Argon (Ar) has no positive electron affinity: its atomic anion is unbound. What is the electron affinity of osmium (Os)? It is 1.08 eV. Silver (Ag) has an electron affinity of 1.30 eV. What is the electron affinity of europium (Eu)? It is 0.12 eV. The electron affinity of oxygen (O) is 1.46 eV. The electron affinity of the gold (Au) atom is 2.31 eV. The electron affinity of tantalum (Ta) is 0.33 eV. The electron affinity of the rhodium (Rh) atom is 1.14 eV. In the gas phase, lead (Pb) has an electron affinity of 0.36 eV as a free atom. In the gas phase, cobalt (Co) has an electron affinity of 0.66 eV as a free atom.